DFT results

Within hybrid DFT (HSE06), C16H16N2S2 [P-1] is found to have a calculated band gap of 3.68 eV. RuCu4Au4 [I4/mmm] (on the lattice of RuCu4Ni4) was studied in DFT (r2SCAN), where its calculated band gap equals 0.00 eV. Within HSE06+D3(BJ), C2N2O6S2 [C2/c] (at a pressure of 1.5 GPa) is found to have a calculated band gap of 5.34 eV. ZnNiAuLa [R3m] was studied in DFT-PBEsol, where its calculated band gap equals 0.00 eV. Within r2SCANh, FeGa2BiO6 [R3] (at the lattice parameters of BiIn2FeO6) is found to have a calculated band gap of 2.33 eV. In experiments on Sr2Ta2O7 (Cmcm), the band gap is 4.6 eV. strontium pyrotantalate (Sr2Ta2O7) [C2/m] was studied in DFT (r2SCAN), where its calculated band gap equals 5.08 eV. C12H14FeN4O6 [P-1] was studied in hybrid DFT (HSE06), where its calculated band gap equals 1.78 eV. Within DD-RSH-CAM, C6H5O4N3 [P21/c] is found to have a calculated band gap of 4.04 eV.